| Compound | Space group | System | Functional | Volume [Å³/atom] | experiment |
|---|---|---|---|---|---|
| fluorite-type CoSi2 | Fm-3m | -2% uniaxial strain along [111] | GFN1-xTB (tight binding) | 13.6 | unstrained CoSi2 (Fm-3m): volume 12.87 Å³/atom (diffraction) |
| manganese palladium fluoride (MnPdF₄) | #13 | - | r2SCAN+U | 13.3 | - |
| thallium tin iodide (TlSn₂I₅) | #140 | - | r2SCAN+rVV10 | 36.9 | - |
| intermetallic ThPbBi | #129 | - | r2SCAN+rVV10 | 31.3 | - |
| intermetallic SrMg₂Sn₂ | #139 | - | r2SCAN | 28.2 | - |
| Li10CuO4(O2)2 | P-4 | - | r2SCAN | 8.8 | - |
| rutile SnO₂ | #136 | - | PET-OMat-S (machine-learned potential) | 12.6 | volume 11.91 Å³/atom (diffraction) |
| titanium niobium hydride (Ti₃NbH₈) | #221 | - | MS2 | 7.3 | - |
| rubidium praseodymium oxide (RbPrO₂) | #63 | - | r2SCAN | 20.1 | - |
| BaAlGeH | #156 | - | r2SCAN | 21.5 | volume 21.32 Å³/atom (300 K, diffraction) |
| tetragonal Pt₂Si | - | - | vdW-DF-C09 | 15.6 | volume 15.49 Å³/atom (diffraction) |
| barium magnesium silicide (Ba₃MgSi₂) | #11 | - | PBE | 33.1 | - |